C22H18Cl2N2Pd [P-1] (at 6 GPa) was studied in SevenNet-l3i5+D3(BJ) (machine-learned potential), where its average volume per atom equals 7.8 Å^3/atom. Experimentally, C22H18Cl2N2Pd (P-1) at ambient pressure has a volume of 11.11 Å³/atom (200 K, diffraction).
Cs2HfCl4Br2 [C2/m] was studied in vdW-DF2, where its average volume per atom equals 34.0 Å^3/atom.
Within r²SCAN, trigonal AgPd2Mg6 [P-3m1, no. 164] is found to have an average volume per atom of 18.0 Å^3/atom.
tetragonal In2AuCu2Co [P-4m2, no. 115] was studied in MACE-MPA-0 (machine-learned potential), where its average volume per atom equals 16.9 Å^3/atom.
Within optB88-vdW, hexagonal Al5Rh [P-62m, no. 189] is found to have an average volume per atom of 15.4 Å^3/atom.
Within r²SCAN, triclinic Pr5Si2O17Se3F [P-1, no. 2] is found to have an average volume per atom of 14.1 Å^3/atom.
triclinic Ba8Al10O41B12 [P-1, no. 2] was studied in r²SCAN, where its average volume per atom equals 13.1 Å^3/atom.
Within HSE, tetragonal MnAg2GeSe4 [I-42m, no. 121] is found to have an average volume per atom of 25.9 Å^3/atom.